DFT results

* GdInPo2 in R-3m: hybrid DFT (HSE06) calculated smallest valence-to-conduction band separation at the same k-point 0.15 eV
* tungsten molybdenum sulfide (WMoS4) in P-6m2: GW (G0W0@r2SCAN) calculated smallest valence-to-conduction band separation at the same k-point 1.98 eV, quasiparticle weight at the valence band maximum 0.76, QP renormalization factor Z_CBM 0.74, bandgap calculated with spin–orbit coupling (SOC) 1.37 eV, calculated lowest direct energy gap with spin–orbit effects 1.76 eV [measured: WMoS4 (alloy, P63/mmc): smallest direct gap 1.92 eV (80 K, reflectance), band gap 1.4 eV (photoluminescence at ambient conditions)]
* CoCuO8S2 in P21/c: hybrid DFT (HSE06) calculated smallest valence-to-conduction band separation at the same k-point 3.23 eV
* CoHNaO7P2 in P1: hybrid DFT (HSE06) calculated smallest valence-to-conduction band separation at the same k-point 5.05 eV
* BiBrCl2S2Se2W2 in P1: hybrid DFT (HSE06) calculated smallest valence-to-conduction band separation at the same k-point 1.94 eV
* barium yttrium silver oxide (Ba2YAgO4) in P4/mmm: hybrid DFT (HSE06) calculated smallest valence-to-conduction band separation at the same k-point 3.25 eV, bandgap calculated with spin–orbit coupling (SOC) 3.12 eV
* Br6Fe2I2Na in P-1: hybrid DFT (HSE06) calculated smallest valence-to-conduction band separation at the same k-point 1.52 eV, bandgap calculated with spin–orbit coupling (SOC) 1.08 eV
* delta-aluminum oxyhydroxide in Pmn21: B3LYP calculated smallest valence-to-conduction band separation at the same k-point 8.00 eV